Simulation summary

r2SCAN+D3(BJ)-ATM run on YInO3 (space group Pnma) (remark: without LO-TO splitting) finished: ω_max(Γ) = 635 cm⁻¹; vs experiment: YInO3 (P63cm): highest zone-centre phonon 611 cm⁻¹ (powder, 295 K, Raman)
r²SCAN run on ordered Sr0.5Ca0.5SnO3 (space group Pmn2_1, No. 31) (remark: without LO-TO splitting) finished: ω_max(Γ) = 737 cm⁻¹